With r2SCAN+U, we obtain for KCrN<sub>2</sub>F<sub>4</sub> (I-4m2, No. 119) a mass density of 2.70 g/cc and a formation energy with respect to competing phases of 218 meV per atom.
Calculations on alpha-cristobalite gallium orthophosphate with r2SCAN, for one domain at 0 K yield an abs(d<sub>33</sub>) of 0.0 pC/N.
With r2SCAN+rVV10, we obtain for NaGeP (P6<sub>3</sub>mc, No. 186) a mass density of 3.29 g/cc, a formation energy with respect to competing phases of -13 meV per atom and a cohesion energy of 3.27 eV atom⁻¹.
Calculations on Ru<sub>3</sub>Al (Pm-3n, No. 223) with PBE yield a computed bandgap energy of 0.00 eV.
With PET-OMAD-S+D3(BJ) (machine-learned potential), we obtain for a sheet of MgZnI4 (P2/m) (1 layer) a cleavage energy of 0.36 J m⁻².
With r2SCAN, we obtain for EuIrAl4Si2 (P4/mmm) a mass density of 5.84 g/cc, a formation energy with respect to competing phases of -56 meV per atom, a cohesion energy of 4.79 eV atom⁻¹ and a D(E<sub>F</sub>) of 0.28 per eV per atom.
With r2SCAN+rVV10, we obtain for SbAsS<sub>3</sub> (P2<sub>1</sub>/c, No. 14) a net magnetic moment μ of 0.00 μ_B/atom.
Calculations on VTaSi2 (P-6m2) with PBEsol yield a minimum optical phonon frequency ω<sub>min</sub> at the Γ point (imaginary modes negative) of 83.32 cm-1.
With PBEsol+D3(BJ), we obtain for Mg<sub>3</sub>ZnO<sub>4</sub> (Pm-3m, No. 221) an average volume per atom of 9.3 Å³ per atom.
With HSEsol, we obtain for CsInSnCl<sub>6</sub> (Pna2<sub>1</sub>, No. 33) a net magnetic moment μ of 0.00 μ_B/atom.
With PBE, we obtain for an Ir dopant on a Pt site in PtCu<sub>3</sub> (Pm-3m, No. 221) (1 in 8) an energy of substitution of 1.16 eV.
Calculations on YHf2B6 (R-3m) with PBEsol yield a mass density of 9.103 g/cc, a mean nearest-neighbour distance of 2.059 Å, an a-axis length of 5.501 Å, a lattice parameter c of 10.67 Å, an average distance d<sub>avg</sub> from Y to the 12 nearest atoms of 2.561 Å and an average distance d<sub>avg</sub> from Hf to the 12 nearest atoms of 2.550 Å.
Calculations on KSi<sub>2</sub>N<sub>3</sub> (Pbcn, No. 60) with r2SCAN yield a net magnetic moment μ of 0.00 μ_B/atom.
With CHGNet 0.3.0 (machine-learned potential), we obtain for beta-silicon carbide (+1.5% uniaxial strain along [111]) an average volume per atom of 10.5 Å³ per atom. In experiments on unstrained SiC (F-43m), the volume is 10.35 Å³/atom (diffraction).
With r2SCAN, we obtain for Nb<sub>5</sub>Ni<sub>2</sub>Os<sub>11</sub> (Cmmm, No. 65) a mass density of 16.82 g/cc, a cohesion energy of 7.40 eV atom⁻¹ and a D(E<sub>F</sub>) of 0.877 per eV per atom.
Calculations on Ca<sub>3</sub>W<sub>2</sub>O<sub>9</sub> (R-3c, No. 167) with PBE yield a computed minimum direct energy gap of 3.285 eV.
With PBE+D3(BJ), we obtain for Janus SnSSe (P3m1) (+2% biaxial strain in the (0001) plane) (remark: without LO-TO splitting) a maximum zone-center phonon frequency (no LO-TO splitting) of 292 cm-1.
With HSE06, we obtain for Cd(HCO2)(OH) (Pmn21) a computed bandgap energy of 4.88 eV.
Calculations on Na<sub>2</sub>PdH<sub>2</sub> (I4/mmm, No. 139) with r2SCAN yield a computed bandgap energy of 0.00 eV.
Calculations on full-Heusler Ru<sub>2</sub>NbGa with PBEsol yield a net magnetic moment μ of 0.00 μ_B/atom.
Calculations on Sc<sub>2</sub>PCl (Fmmm, No. 69) (at 9 GPa) with r2SCAN yield a maximum first-shell bond length around chlorine of 2.628 Å and a dilatation ΔV/V of -11.70 %.
Calculations on BaSrHf2O6 (P4/mmm) (P4/mmm site ordering, fraction of unlike pairs = 67%) with r2SCAN (remark: doubtful: it includes the strain energy of another functional's geometry) yield an E<sub>rel</sub> (reference: P4/mmm ordering, 33% unlike pairs) of 2.513 meV per atom.
Calculations on a slab model of the (100) surface of stannic oxide (about 12 Å thick) with WC yield a computed bandgap energy of 1.48 eV.
Calculations on TiNbS<sub>6</sub> (Pm, No. 6) with r2SCAN yield a flat-surface solar absorptance of 64 %, a −ε<sub>1</sub>/ε<sub>2</sub> at 633 nm of 0.00, an optical reflectivity at a wavelength of 633 nm of 25 % and a daylight transmittance at a film thickness of 10 nm of 61 %.
With PBE0@PBE, we obtain for tetragonal platinum monosulfide (+1.5% biaxial strain in the (001) plane) a computed minimum direct energy gap of 2.445 eV. In experiments on unstrained PtS (P42/mmc), the band gap is 0.64 eV (thermal gap).
Calculations on CsGaH<sub>3</sub> (C2/m, No. 12) with r2SCAN+rVV10 yield a net magnetic moment μ of 0.00 μ_B/atom.
Calculations on Ti4CN3 (R-3m) (-1.5% biaxial strain in the (0001) plane) with GFN1-xTB (tight binding) yield a total energy per atom referenced to zero strain of 5.424 meV per atom and a mean in-plane stress (negative in compression) of -6.698 GPa.
Calculations on lithium thioantimonate (Pmn2<sub>1</sub>, No. 31) with r2SCAN+rVV10 yield a mass density of 2.61 g/cc, a formation energy with respect to competing phases of -22 meV per atom and a cohesion energy of 3.48 eV atom⁻¹.
With PBE, we obtain for Cs<sub>2</sub>CaH<sub>4</sub> (I4/mmm, No. 139) a mass density of 3.09 g/cc, a formation energy with respect to competing phases of -4 meV per atom and a cohesion energy of 2.11 eV atom⁻¹.
Calculations on GeAs<sub>4</sub>Te<sub>7</sub> (P-3m1, No. 164) with optB86b-vdW yield a net magnetic moment μ of 0.00 μ_B/atom.
Calculations on Y<sub>2</sub>Ni<sub>2</sub>In (P4/mbm, No. 127) with r2SCAN yield a formation enthalpy of -0.50 eV atom⁻¹.
Calculations on TlCuCrF<sub>6</sub> (C2/c, No. 15) with r2SCAN+rVV10 yield an average volume per atom of 14.5 Å³ per atom.